* CuAl2S4 [Fd-3m, #227]: r2SCAN formation energy -0.96 eV/atom
* ordered In0.1Ga0.1Al0.8As0.4P0.6 [Pm, #6], (001) in-plane biaxial strain of +1.5%: HSE06 theoretical electronic band gap 2.13 eV
* Zr2TaPt [P4/mmm, #123]: r2SCAN reflectivity for light of wavelength 450 nm 55 %, reflectivity for light of wavelength 550 nm 62 %, reflectivity for light of wavelength 633 nm 64 %, reflectivity for light of wavelength 650 nm 65 %
* SiO2 [Pmma]: r2SCAN avg. Bader vol. (Si) 2.7 Å3, avg. Bader vol. (O) 18.5 Å3
* LaSiO3F [P-62c, #190], hole transport: HSE06 + spin-orbit coupling Seebeck coefficient at 300 K and a carrier concentration of 1e+18 cm⁻³ 689 μV/K, Seebeck coefficient at 300 K and a carrier concentration of 1e+19 cm⁻³ 491 μV/K, Seebeck coefficient at 300 K and a carrier concentration of 1e+20 cm⁻³ 295 μV/K, Seebeck coefficient at 300 K and a carrier concentration of 1e+21 cm⁻³ 118 μV/K
* Nb2NiSe4S2 [C2/m, #12]: r2SCAN+rVV10 g(EF) 0.19 per eV per atom
* La3Ni4Al7 [C2/m, #12]: r2SCAN unscreened free-electron (Drude) plasma energy 2.94 eV, smallest principal value of unscreened ħω_p 2.07 eV, lowest volume plasmon energy Ep 14.11 eV, quasi-static Q_LSPR (−ε1/ε2) at 633 nm 0.31, absorptance averaged over the solar spectrum in the opaque limit 38 %, visible light transmittance of a 10 nm film 25 %
* orthorhombic gadolinium indate, at T = 300 K: r2SCAN a-axis phonon thermal conductivity κph 1.9 W m-1 K-1, lattice thermal conductivity along the b axis 1.8 W m-1 K-1, lattice thermal conductivity along the c axis 1.7 W m-1 K-1
* ordered Au7Sb0.5As0.5 [Amm2, #38]: r2SCAN n(As 4s) per atom summed over filled states 1.9, barycentre of the filled part of the As 4s band referenced to the Fermi energy -10.84 eV, n(As 4p) per atom summed over filled states 3.5, barycentre of the filled part of the As 4p band referenced to the Fermi energy -4.09 eV
* monoclinic strontium cobalt tungstate: r2SCAN+U avg. Bader vol. (Sr) 15.7 Å3, avg. Bader vol. (Co) 8.8 Å3, avg. Bader vol. (W) 8.3 Å3, avg. Bader vol. (O) 12.7 Å3
* Mg3GaN [Pm-3m, #221]: r2SCAN density of electronic states g(E) within roughly 0.2 eV on either side of the Fermi level 0.283 states/eV per atom, isotropic shear modulus μ (Hill approximation) 59.08 GPa, Young's modulus E in the Hill approximation 143.0 GPa, elastic stiffness constant C11 144.3 GPa, elastic stiffness constant C12 51.38 GPa, elastic stiffness constant C44 69.38 GPa
* Ag2CoMnCl6 [R3]: r2SCAN+U electron effective mass for density of states calculations 7.8 m_0, Nc at 300 K 5.5e+20 cm^-3, spacing of the two lowest conduction bands in the spin channel of the CBM 0.34 eV, E_CBM(opposite spin) − E_CBM 1.05 eV, mh 3.6 m_0, mdh* 4.3 m_0
* YNi4Cu8 [I4/mmm, #139]: r2SCAN reflectivity for light of wavelength 450 nm 58 %, reflectivity for light of wavelength 550 nm 59 %, reflectivity for light of wavelength 633 nm 58 %, reflectivity for light of wavelength 650 nm 59 %
* Y2GeS [I4_1/amd, #141]: r2SCAN CIELAB lightness L* 66, redness (a*) 1, b* 0.00, C*ab 1
* ZnRuTaO6 [P4_2nm, #102]: r2SCAN + spin-orbit coupling MAE/V -1.11 MJ/m³, E_MAE -0.69 meV per magnetic atom
* ScTaO4 (scandium tantalate) [C2/c, #15], hole transport: HSE06 + spin-orbit coupling Seebeck coefficient at 600 K and a carrier concentration of 1e+18 cm⁻³ 762 μV/K, Seebeck coefficient at 600 K and a carrier concentration of 1e+19 cm⁻³ 564 μV/K, Seebeck coefficient at 600 K and a carrier concentration of 1e+20 cm⁻³ 366 μV/K, Seebeck coefficient at 600 K and a carrier concentration of 1e+21 cm⁻³ 173 μV/K
* sodalite-type Sr4Al6O12S, hole transport: r2SCAN + spin-orbit coupling (remark: The holes are so heavy that they may hop rather than move in bands, which the calculation assumes) Seebeck coefficient at 900 K and a carrier concentration of 1e+18 cm⁻³ 823 μV/K, Seebeck coefficient at 900 K and a carrier concentration of 1e+19 cm⁻³ 624 μV/K, Seebeck coefficient at 900 K and a carrier concentration of 1e+20 cm⁻³ 426 μV/K, Seebeck coefficient at 900 K and a carrier concentration of 1e+21 cm⁻³ 222 μV/K
* AgSn2TeS3 [R-3m], (0001) surface, ending in half a plane of Sn over Te: r2SCAN+rVV10 azimuthally averaged tensile surface stress 0.3 N/m
* TiPt5 [Cmmm, #65]: r2SCAN electric field gradient Vzz at Ti -1.05 ×10²¹ V/m², asymmetry parameter η of the Ti EFG tensor 0.85, magnitude of e²qQ/h at the Ti site 6.29 MHz, highest zero-field quadrupole resonance frequency of the Ti nuclei 1.24 MHz
* C15 MgCu2(110)/cubic BaSnO3(100), lattice match 3: r2SCAN+rVV10 (remark: this method failed a lab check: work of separation) work of separation per unit area 2.34 J m⁻²
* Ti5TaAl2 [Pbam]: r2SCAN formation energy -0.25 eV/atom
* Mg3Al14O24 [Cm, #8]: r2SCAN E above hull 21 meV atom⁻¹, cohesive energy Ec 6.27 eV/atom, density 3.61 g/cm³
* BaHgS2 [Pmc2_1, #26]: AM05 unit cell dimension a 4.220 Å, cell parameter along the b axis 14.327 Å, lattice parameter c 7.325 Å; vs measured: a = 4.217, b = 14.409, c = 7.335 Å (296 K, diffraction, on the paper's own axes)
* 4H-tin disulfide: r2SCAN+D3(BJ) (remark: without LO-TO splitting) maximum zone-center phonon frequency (no LO-TO splitting) 364 cm^-1; vs measured: SnS2 (P-3m1): highest zone-centre phonon = 339 cm⁻¹ (single crystal, room-temperature far-infrared reflectivity)